First-principles data

Task: estimate the DFT (PBEsol) result for CsCl-type ruthenium monosilicide (remark: without LO-TO splitting).
Answer: highest-frequency Γ mode without LO–TO splitting 235 cm-1

Q: What does WC give for Mg1 O2 Zn1 (space group P4/mmm) (+2.4% (110) biaxial strain)?
A: The calculated E_gap is 1.4 eV.
As measured, Mg0.5Zn0.5O (alloy) has a band gap of 4.5 eV (film, metastable solid solution).

Task: estimate the r2SCAN+rVV10 result for Ra2HgBi2 (space group Ibam).
Answer: elastic shear modulus 13 GPa and Young's modulus 35 GPa

Task: estimate the PET-MAD-S 1.6 (machine-learned potential) result for wurtzite magnesium oxide.
Answer: V/N 12 Å³/atom
Measurements on MgO (Fm-3m) find a volume of 9.34 Å³/atom (diffraction).

Q: What does DFT (r2SCAN) give for In2 Li1 Sb1 (space group P4/mmm)?
A: The solar absorptivity of a planar surface is 22 %, the localised surface plasmon Q factor (−ε1/ε2) for 300 nm light is 1.23, the R at 300 nm is 68 %, the visible light transmission (VLT) at 10 nm film thickness is 23 % and the reflectivity difference ΔR between polarisations at λ = 300 nm is 11 points.

Task: estimate the DFT (r2SCAN) result for C1 N2 O1 Th1 (space group P2_1/m).
Answer: V/N 13 Å³/atom

Q: What does PBE+D3(BJ) give for an atomically thin sheet of S1 Te1 W1 (space group Pm) (number of layers: 2)?
A: The cleavage energy Ecl is 0.6 J/m².

Task: estimate the r2SCAN+rVV10 result for Cs2PdI2Cl4 (space group I4/mmm).
Answer: mass per unit volume 4.43 g/cm3, energy above the convex hull of competing phases -28 meV/atom and cohesive energy of the solid 2.94 eV atom⁻¹

Task: estimate the rigid-ion Morse (force field) result for CaO (calcium oxide) (at 4 gigapascals).
Answer: V/N 13 Å³/atom
When CaO (Fm-3m) at ambient pressure is measured, the volume is 13.92 Å³/atom (300 K, diffraction).

Q: What does DFT (PBEsol) give for Ta2WRu (space group P4/mmm)?
A: The formation energy is -0.3 eV atom⁻¹.

Q: What does MACE-MPA-0 (machine-learned potential) give for rock-salt lanthanum monotelluride (-1.5% (111) biaxial strain) (remark: without LO-TO splitting)?
A: The highest-frequency Γ mode without LO–TO splitting is 137 cm-1.

Q: What does r2SCAN+rVV10 give for elpasolite Cs2LiLuCl6?
A: The self-trapping energy EST of a hole is 0.75 eV and the separation between the STH level and the top of the valence band is 2.55 eV.